At the r2SCAN+U level, rhombohedral NiPtO2 in #166 shows an ε″ (interband, 3 eV) of 4.7 and an ε″ (interband, 5 eV) of 4.7. At the DFT (PBEsol) level, rhombohedral TlBiS2 in #166 shows an enthalpy of formation of -0.42 eV per atom. According to r2SCAN+rVV10, triclinic Hg2OS in #1 has a calculated density of 8.86 g cm⁻³, an E_hull (compound itself excluded from the hull) of 16 meV atom⁻¹, a cohesive energy of 2.40 eV per atom and a density of states at the Fermi energy of 0.02 per eV per atom. At the DFT (r2SCAN) level, monoclinic Ag4Br2Cl2F in #12 shows a TC of 39 K, a magnetic transition temperature (MFA) of 68 K, a Weiss constant θ of 59 K and an energy width of the spin-wave spectrum of 710 meV. At the DFT (r2SCAN) level, monoclinic Cd24Zn7TiO32 in #8 shows a volume of 15.1 Å³/atom. At the DFT (r2SCAN) level, a neutral vacancy on the Sb sublattice (VSb) in tolovkite (IrSbS) in #198 (Sb-rich) shows a formation energy before relaxation of 5.17 eV and a total moment difference (final − initial) of 1 Bohr magnetons. At the r2SCAN+rVV10 level, tetragonal BiCu2AlSe4 in #121 shows a volume of 24.1 Å³/atom. According to r2SCAN+D3(BJ), triclinic CuO2F6 in #2 (at 1 GPa) has a volume of 11.4 Å³/atom. At the r2SCAN+rVV10 with HSE06 band edges level, LiB3O5(100) with a hexagonal CdSe(11-20) overlayer shows a band offset VBM(CdSe) − VBM(LiB3O5) of 3.57 eV and a band offset CBM(CdSe) − CBM(LiB3O5) of -3.39 eV. At the PET-MAD-S 1.6 (machine-learned potential) level, tetragonal Cs2PbCl2At2 in #139 shows a volume of 45.7 Å³/atom. At the DFT (r2SCAN) level, monoclinic Ba(SeH)I in #12 shows a r2SCAN Eg w/o SOC of 3.70 eV. According to DFT (r2SCAN), orthorhombic WFe2B4 in #71 has a net magnetic moment μ of 0.00 μB per atom. At the DFT (PBEsol) level, the (001) facet of tetragonal Mo5Ge3 in #140 shows a work function φ of 4.38 eV. At the DFT-LDA level, face-centered cubic Pb shows a volume of 29.2 Å³/atom. In experiments on Pb (Fm-3m), the volume is 30.32 Å³/atom (diffraction). According to DFT (r2SCAN), tetragonal SrIr2SiAs in #107 has a shear modulus of elasticity of 70.9 GPa, an elastic modulus (E) of 170 GPa, a Poisson ratio (ν) of 0.20, a calculated density of 10.3 g cm⁻³, a B of 75.6 GPa and a universal anisotropic index of 1.6. According to a device simulation on DFT inputs, α-B2O3 in P3121 (wavelength: 248, thickness: 2000, diameter: 50, bias: 3, gap: HSE06, bands: semilocal, hole mobility: 0.31) (remark: with an input set by hand) has a photodiode hole mobility μh of 0.3 cm2/V·s.